Simulation summary

At the r²SCAN level, CuMn2GeS4 in I-42m shows a magnetization M of 1.1 μB/atom.
According to HSE, BaNb2O6 in C2221 has a magnetization M of 0.0 μB/atom.
According to r²SCAN, Sr2Rh4GeBi3 in P-4m2 has a magnetization M of 0.0 μB/atom.
According to TASK, MnNbZn4 in F-43m (at the lattice parameters of TiNbZn4) has a magnetization M of 0.1 μB/atom.
According to HSE12, FeNi7B4 in Cmm2 ([001]–[010] shear strain: +1.5%) has a magnetization M of 0.4 μB/atom.
At the HISS level, ScRhFeCd in F-43m shows a magnetization M of 0.6 μB/atom.
At the r2SCAN+U level, Ba2ThMoO6 in I4/m shows a magnetization M of 0.0 μB/atom.
At the r2SCAN+rVV10 level, Pt2In2Te5 in P63/mmc shows a magnetization M of 0.0 μB/atom.
At the r²SCAN level, CuZnCr4S8 in F-43m shows a magnetization M of 0.8 μB/atom.
According to r²SCAN, VRh2Zn in P4/mmm has a magnetization M of 0.3 μB/atom.
At the r²SCAN level, Sc2VON2 in P-3m1 (remark: the magnetic order is undecided) shows a magnetization M of 0.0 μB/atom.
At the r²SCAN level, CrIr2 in Immm shows a magnetization M of 0.0 μB/atom.
According to r2SCAN+U, manganese orthogermanate in Pnma has a magnetization M of 0.0 μB/atom.
According to GGA-PBEsol, RuAg4 in R-3m has a magnetization M of 0.1 μB/atom.
At the r2SCAN+rVV10 level, C32H28MnO10 in P-1 shows a magnetization M of 0.0 μB/atom.
According to PBEsol+SOC, BaRuFeO6 in P312 (remark: doubtful) has a magnetization M of 0.0 μB/atom.
According to r²SCAN, Ti3Cu4Zn in P4/mmm has a magnetization M of 0.3 μB/atom.
At the WC level, Co2MnIn in Fm-3m shows a magnetization M of 1.1 μB/atom.
According to GGA-PBEsol, CrMnSb2O8 in Cmmm ([010]–[100] shear strain: +0.75%) has a magnetization M of 0.6 μB/atom.
At the r2SCAN+U level, BaMnRuO6 in P312 shows a magnetization M of 0.1 μB/atom.
At the GGA-PBEsol level, Ba2EuSbO6 in Fm-3m shows a magnetization M of 0.6 μB/atom.
At the r2SCAN+U level, SrFeSbO5 in P-1 shows a magnetization M of 0.0 μB/atom.
According to r2SCAN+U+rVV10, PaVI6 in P-31m has a magnetization M of 0.5 μB/atom.
At the r²SCAN level, Pt2CoGe in Fmmm shows a magnetization M of 0.0 μB/atom.
According to HSE06+D3, CdBr in P63/mmc has a magnetization M of 0.0 μB/atom.
According to DFT-LDA, beta-iron monoboride in Pnma has a magnetization M of 0.5 μB/atom. As measured, it has a saturation moment per atom of 0.56 μB (FeB type, bulk magnetic measurements).
At the HSE level, VPd3 in P63/mmc (biaxially strained by +0.75% in the (0001) plane) shows a magnetization M of 0.5 μB/atom.
According to r²SCAN, MnRh2Sn in I4/mmm has a magnetization M of 0.0 μB/atom. In the lab, MnRh2Sn (L2_1, Fm-3m) shows a saturation moment per atom of 0.775 μB.
According to r²SCAN, Nb3VO8 in Cm has a magnetization M of 0.2 μB/atom.
At the HSE level, Ba3NiTa2O9 in P-3m1 (remark: the magnetic order is undecided) shows a magnetization M of 0.0 μB/atom.
According to optB88-vdW, Fe2CoGe in P4/mmm (biaxially strained by -0.5% in the (100) plane) has a magnetization M of 1.3 μB/atom. When unstrained Fe2CoGe (F-43m) is measured, the saturation moment per atom is 1.25 μB (polycrystal, 5 K, SQUID magnetometry at 5 T).
According to r2SCAN+rVV10, CuPd3O8 in C2/m has a magnetization M of 0.0 μB/atom.